Formula	Symmetry	System	Functional	Remark	Total magnetic moment per atom [μB/atom]	experiment
CdCl2-type Cl2Ni	R-3m	-	rVV10	in its own antiferromagnetic order	0.00	-
CsCl-type MgPd	Pm-3m	-	r2SCAN	-	0.00	-
tetragonal Fe4InIr2Si	P-4m2	-	r2SCAN	-	1.43	-
orthorhombic PbS4Sc2	Pnma	-	r2SCAN	-	0.00	-
tetragonal Co2InY2	P4/mbm	-	r2SCAN	doubtful	0.35	-
monoclinic BFeHKO9P2	P21/c	-	r2SCAN+U	-	0.00	-
L12 Fe3Ge	-	-2% uniaxial strain along [111]	BEEF-vdW	-	1.63	unstrained Fe3Ge (cubic L1_2 (ε1), Pm-3m): saturation moment per atom 1.65 μB (0 K)
tetragonal SnTaV2	P4/mmm	-	r2SCAN	-	0.00	-
orthorhombic N4Sc2Sr3	Pnna	-	r2SCAN	-	0.00	-
cubic CoCuGaHf	F-43m	-	r2SCAN	-	0.00	-
orthorhombic Mn5Ru3	Cmmm	-	r2SCAN	-	0.42	-
MgMnSe2	P4/mmm	at 10 GPa	r2SCAN+SOC	not the ground state	1.20	-
orthorhombic HgSe4Zn3	Pmn21	-	HSEsol	-	0.00	-
rhombohedral In3Mg2MnS8	R-3m	at 1 GPa	PBEsol	-	0.29	-
Zr3Fe7Co2	R-3m	-	r2SCAN	-	1.42	-
cubic Co2FeSi	Fm-3m	-1.2% uniaxial strain along [001]	OFR2	-	1.42	unstrained Co2FeSi (Heusler L2_1, Fm-3m): saturation moment per atom 1.5 μB (low temperature magnetometry)
rhombohedral GeInSe	R-3m	-	r2SCAN	-	0.00	-
monoclinic Ag2O6SrTe	P21/c	-	r2SCAN	-	0.00	-
NbCo6Al5	Cmmm	(010) surface, 12.2 Å film	vdW-DF2	-	0.02	-
tetragonal Mn2MoNi9	P4/mmm	-	r2SCAN	-	0.00	-
hexagonal CdLaTl	P63/mmc	-	r2SCAN	-	0.10	-
monoclinic Ge3SbTe5Tl	Cm	-	r2SCAN+rVV10	-	0.00	-
sanguite (Cl3CuK)	-	-	PBEsol	not the ground state; doubtful	0.20	-
orthorhombic CoCuO8Pu2	Cmmm	-	r2SCAN+U	-	0.00	-